- Zr6FeSn2 (P-62m): PBEsol+DMFT γ 29.106 mJ/(mol K²)
- ScVB4 (P6/mmm): PBEsol+DMFT γ 3.612 mJ/(mol K²)
- MnIr3 (P63/mmc): PBEsol+DMFT (remark: not the ground state) γ 20.480 mJ/(mol K²)
- SrTiH4 (R-3m), at 2 GPa: PBEsol+DMFT γ 7.764 mJ/(mol K²)
- ZrNbSn (I4/mmm): PBEsol+DMFT γ 4.401 mJ/(mol K²)
- YNi2Ga (P63/mmc): PBEsol+DMFT γ 5.960 mJ/(mol K²)
- ordered Hf0.5Ti0.5NbO4 (Cmm2): PBEsol+DMFT γ 36.660 mJ/(mol K²)
- Sc3Rh2Ag (P4/mmm): PBEsol+DMFT γ 7.794 mJ/(mol K²)
- NiS2 (P63mc), -3.6% uniaxial strain along [11-20], other dimensions held: PBEsol+DMFT γ 3.222 mJ/(mol K²)
- V2Ir3Zn (P4/mmm): PBEsol+DMFT γ 16.440 mJ/(mol K²)
- ordered WNbSi3.5Ge0.5 (I4mm): PBEsol+DMFT γ 3.078 mJ/(mol K²)
- NiSeS (R-3m), atomically thin sheet, 2 layers: PBEsol+DMFT γ 4.065 mJ/(mol K²)
- Ni5AsTe2 (I4/mmm): PBEsol+DMFT γ 16.320 mJ/(mol K²)
- SrVO3 (R-3m): PBEsol+DMFT γ 7.665 mJ/(mol K²) [expt.: SrVO3 (Pm-3m): Sommerfeld coefficient 8.2 mJ/(mol K²) (from about 0.5 to 20 K, by heat-pulse calorimetry, on a polycrystal)]
- B2 ZrCo (Pm-3m), (110) slab, 11.1 Å film: PBEsol+DMFT (remark: not the ground state) γ 6.398 mJ/(mol K²)
- Pd3Si4 (C2/m), +1% biaxial strain in the (100) plane: PBEsol+DMFT γ 5.236 mJ/(mol K²)
- TiPdIn (P-62m), (10-10) slab, 4.4 Å film: PBEsol+DMFT γ 15.525 mJ/(mol K²)
- Rh2AlB2 (I4/mmm): PBEsol+DMFT γ 4.945 mJ/(mol K²)
- NbTaW2Si2 (Fmm2), on the lattice of HfTaW2Si2: PBEsol+DMFT γ 12.720 mJ/(mol K²)
- CoPt3Ni2Si3 (Imm2): PBEsol+DMFT γ 17.640 mJ/(mol K²)
- DyRh2Si2 (I4/mmm): PBEsol+DMFT γ 5.810 mJ/(mol K²)
- Fe2AlSi (P4/mmm), (110) slab, 11.8 Å film: PBEsol+DMFT γ 24.960 mJ/(mol K²)
- Y3Ru2In (P4/mmm), +2% uniaxial strain along [100]: PBEsol+DMFT γ 7.902 mJ/(mol K²)
- HoNi2B2C (I4/mmm): PBEsol+DMFT γ 7.554 mJ/(mol K²)
- RhNiPt3 (Cm): PBEsol+DMFT γ 28.395 mJ/(mol K²)
- Sr2RhGaN (P4/mmm): PBEsol+DMFT γ 8.075 mJ/(mol K²)
- VP2 (C2/m): PBEsol+DMFT γ 0.978 mJ/(mol K²)
- CoNiSn (P-62m): PBEsol+DMFT γ 10.281 mJ/(mol K²)
- arsenopyrite-type CoSb2: PBEsol+DMFT γ 1.548 mJ/(mol K²)
- HfNbNi (Ima2), on the lattice of TaNbNi: PBEsol+DMFT γ 7.734 mJ/(mol K²)
- CuFeSb (P4/nmm): PBEsol+DMFT γ 35.10 mJ/(mol K²)
- IrRh (P4/mmm): PBEsol+DMFT γ 5.758 mJ/(mol K²)